Measured properties

When NaZn13 (face-centred cubic, Fm-3c, Z = 8) is measured, the unit cell volume is 1854 Å³.
Researchers measured PuRh3 (Cu3Au type, Pm-3m, Z = 1) and found that its unit cell volume is 64.43 Å³.
When KDySe2O8 (Pna21, 96 atoms per cell, diffraction) is measured, the unit cell volume is 1397 Å³.
Researchers measured URhIn5 (tetragonal HoCoGa5-type, P4/mmm, 7 atoms per cell, single crystal X-ray diffraction) and found that its unit cell volume is 158.5 Å³.
Researchers measured Sn7Ru3 (Im-3m, Z = 4, 293 K, diffraction) and found that its unit cell volume is 818.2 Å³.
When K2Pb(OH)6 (R-3, hexagonal axes, Z = 3, single crystal, single-crystal X-ray diffraction) is measured, the unit cell volume is 494.1 Å³.
Researchers measured ZrBeSi (filled NiAs type, P63/mmc, 6 atoms per cell, X-ray diffraction) and found that its unit cell volume is 85.71 Å³.
Researchers measured Eu2GeSe4 (P21, 14 atoms per cell, diffraction) and found that its unit cell volume is 392.3 Å³.
When Er2Ge2O7 (L2 type, tetragonal, P41212, Z = 4, X-ray diffraction) is measured, the unit cell volume is 566.9 Å³.
Researchers measured UPt3 (hcp, P63/mmc, Z = 2) and found that its unit cell volume is 140.8 Å³.
Researchers measured Sr2FeMoO6 (tetragonal double perovskite, I4/m, Z = 2, ceramic, 298 K, slightly oxygen-deficient, 88% Fe/Mo ordering, X-ray diffraction) and found that its unit cell volume is 243.9 Å³.
Researchers measured Tl2TeCl6 (K2PtCl6 type (J1_1), Fm-3m, Z = 4) and found that its unit cell volume is 1040 Å³.